compound	space group	system	measured	method	cell volume per atom [Å^3/atom]
AsTe$_{3}$	#65	-	-	r2SCAN+rVV10	28.5
wurtzite ZnTe	-	+3% biaxial strain in the (11-20) plane	unstrained ZnTe (P63mc): volume = 27.59 Å³/atom (diffraction)	MACE-MPA-0 (machine-learned potential)	31.1
A15 Nb3Sn	Pm-3n	-2% uniaxial strain along [111]	unstrained Nb3Sn (Pm-3n): volume = 18.49 Å³/atom (diffraction)	DFT (PBEsol)	18.1
LaAu$_{2}$SbAs	#129	-	-	PET-OMat-S (machine-learned potential)	24.0
Li$_{2}$AgNiCl$_{6}$	#1	-	-	r2SCAN+U	20.0
MgHgCd$_{2}$Se$_{4}$	#82	1 + 1 superlattice	-	hybrid DFT (HSE06)	28.4
ScCoC2	P4/nmm	-	-	DFT (PBEsol)	9.8
Al3GaGe4Se4	C2/m	-	-	HSE06+D3	25.0
MnZn2	I4/mmm	-	-	DFT (r2SCAN)	14.2
Y$_{5}$Rh$_{2}$Pd	#140	-	-	DFT (r2SCAN)	24.1
cubic Laves phase CePt$_{2}$	-	-	-	SCAN	18.9
La$_{2}$PtCuAl$_{4}$	#38	-	-	SevenNet-l3i5 (machine-learned potential)	21.0